## CsC3ON3 (P21/c)
r2SCAN shifted to the HSE06 gap results
direct absorption edge (α = 1 μm⁻¹): 3.85 eV
calculated optical absorption onset relative to E_g: 0.09 eV
direct absorption edge (α = 10 μm⁻¹): 3.90 eV
α_direct at λ = 589 nm: 0.00 per μm
theoretical maximum power conversion efficiency of a 0.5 μm thick solar cell from direct absorption: 0.2 %

## Hf4N3 (R3m)
r2SCAN results
free-carrier plasma frequency: 2.22 eV
rms electron group velocity at E_F: 2.50 ×10⁵ m/s
ρλ: 30.0 ×10⁻¹⁶ Ω m²
ħω_p,min: 2.09 eV
largest principal plasma frequency: 2.28 eV
ρ × λ (best axis): 28.7 ×10⁻¹⁶ Ω m²

## Mg3Zr5 (Pmm2)
r2SCAN results
hyperbolic bandwidth: 0.00 eV
⟨ε_2^inter⟩ (800–2500 nm): 50

## Ba2V4Te3O18 (C2/c)
BEEF-vdW results
remark: it relaxed far from the starting structure
volume: 16.6 Å3/atom
experiment: volume 15.09 Å³/atom (293 K, diffraction)

## Y3Ge5 (Fdd2), at 600 K
r2SCAN results
remark: metallic, and in good metals electrons carry most of the heat; by r2SCAN, their part is 6 W/(m K) at 300 K; the lattice part leaves out scattering by electrons, so may be too high
κ_L: 0.85 W/(m·K)
lattice thermal conductivity κ_l in the absence of isotopic disorder: 0.85 W/(m·K)
κ_L at 100 nm grain size: 0.77 W/(m·K)
lattice component of thermal diffusivity: 0.44 mm²/s
constant-volume volumetric heat capacity ρc_v: 1.91 MJ/(m³ K)
anharmonic phonon linewidth as a percentage of phonon frequency (weighted by heat capacity): 6.5

## CoTiN2 (P3m1), double counting: fixed, bands: pbesol, kelvin: 600
PBEsol+DMFT at 600 K with a fixed double counting results
magnetic-ion contribution to the states at the poorer edge of the DMFT gap (0 if there is no gap or a wide band sets it): 0.00 %

## Ba2Ti4O9F2 (C2/m), substitutional sulfur on the fluorine site
r2SCAN with HSE06 band edges results
remark: further charges may be stable
PL band width W(300 K) for hole capture by the -1 state: 0.60 eV

## Cu3Au (P63/mmc)
r2SCAN results
free-carrier plasma frequency: 7.67 eV
rms electron group velocity at E_F: 9.71 ×10⁵ m/s
ρλ: 8.59 ×10⁻¹⁶ Ω m²
ħω_p,min: 7.22 eV
largest principal plasma frequency: 8.50 eV
ρ × λ (best axis): 7.66 ×10⁻¹⁶ Ω m²

## Mg3Pd4Sn2 (P-3m1)
r2SCAN results
EFG tensor eigenvalue V_zz for Sn: 2.50 ×10²¹ V/m²
EFG asymmetry (Sn): 0.00

## KH2SI (Pmma)
r2SCAN results
remark: without LO-TO splitting
maximum zone-center phonon frequency (no LO-TO splitting): 2554 1/cm

## Ti2Rh4SiGe (Cmmm)
OFR2 results
remark: doubtful: the cell and its end members may not have kept one structure
enthalpy of mixing ΔH_mix from the I4/mmm end members TiRh2Si and TiRh2Ge: 1.659 meV/atom

## interface between RuAl(110) and YOF(0001) (rhombohedral oxyfluoride structure)
r2SCAN+rVV10 results
interfacial separation: 2.23 Å

## GaAl2As3 (P3m1), ε_biax = +2% in the (10-10) plane, all other strains zero
PBE0-1/3 results
calculated band gap: 2.92 eV

## ScMg2Au8 (C2/m)
r2SCAN results
volume: 17.6 Å3/atom

## CsRbCd2Bi2 (P4mm)
r2SCAN results
wavenumber of the lowest-lying optical phonon at the Brillouin zone centre (negative if imaginary): 10.43 1/cm

## Tl2SbBr5 (C2)
r2SCAN+rVV10 results
average Bader volume per Tl atom: 34.1 Å3
average Bader volume per Sb atom: 21.3 Å3
average Bader volume per Br atom: 38.1 Å3